DFT results

LiTlUBr$_6$ (space group P$\bar{3}$1c) by r²SCAN+U -> average volume per atom 36 Å^3/atom
BaAuSb (space group P6$_3$/mmc) by r2SCAN -> average volume per atom 31 Å^3/atom [lab value: volume 30.23 Å³/atom (diffraction)]
Ca$_2$Co$_4$Ge$_3$P (space group P4mm) by r2SCAN -> average volume per atom 16 Å^3/atom
AgAuZn3 (space group Pnma) by r2SCAN -> average volume per atom 16 Å^3/atom
CuIr7 (space group Fm-3m) by SevenNet-0 (machine-learned potential) -> average volume per atom 14 Å^3/atom
Fe$_2$Pd$_7$Cu$_2$ (space group C2/m) by r2SCAN -> average volume per atom 14 Å^3/atom
baryte (barium sulphate) by r2SCAN -> average volume per atom 15 Å^3/atom [lab value: volume 14.44 Å³/atom (293 K, diffraction)]
GeBi$_2$Te$_4$ (space group R$\bar{3}$m) by GFN1-xTB (tight binding) -> average volume per atom 28 Å^3/atom [lab value: volume 29.61 Å³/atom (diffraction)]
MgPt2Si2 (space group C2/m) by r2SCAN -> average volume per atom 16 Å^3/atom
diindium triselenide (In$_2$Se$_3$) (space group R3m) by r²SCANh -> average volume per atom 28 Å^3/atom [lab value: volume 27.25 Å³/atom (diffraction)]
RhCu$_5$ (space group R32) by OFR2 -> average volume per atom 12 Å^3/atom
SrCuScF$_6$ (space group P$\bar{1}$) by r2SCAN -> average volume per atom 14 Å^3/atom
Pr$_2$Fe$_2$O$_3$S$_2$ (space group I4/mmm) by r2SCAN -> average volume per atom 16 Å^3/atom
AcCuS2 (space group P21/c) by r2SCAN -> average volume per atom 24 Å^3/atom
BaPdO$_3$ (space group P6$_3$/mmc) by TPSS -> average volume per atom 15 Å^3/atom
SrYScTe$_4$ (space group P2/m), (001) plane strained biaxially by +1.6% by PET-OMAD-S (machine-learned potential) -> average volume per atom 35 Å^3/atom
titanium(IV) selenide (TiSe$_2$) (space group R3m) by GFN1-xTB (tight binding) (remark: doubtful: it relaxed to a cell whose proportions differ from the given one's by over 8%) -> average volume per atom 19 Å^3/atom [lab value: TiSe2 (P-3m1): volume 21.60 Å³/atom (diffraction)]
Zn3InN3 (space group P-4m2) by r2SCAN -> average volume per atom 13 Å^3/atom
LaYCr2O8 (space group I-4m2) by r²SCAN+U -> average volume per atom 14 Å^3/atom
Sr2PtB10 (space group Pbam) by HSEsol -> average volume per atom 11 Å^3/atom
P2Se3 (space group P21/c) by HSE06+D3 -> average volume per atom 23 Å^3/atom
WTiCrC$_3$ (space group P3m1) by PET-OMat-S (machine-learned potential) -> average volume per atom 10 Å^3/atom
alpha-trilithium borate by PBE -> average volume per atom 9 Å^3/atom [lab value: volume 8.74 Å³/atom (diffraction)]
Na$_2$N$_2$F (space group R$\bar{3}$m) by r2SCAN -> average volume per atom 13 Å^3/atom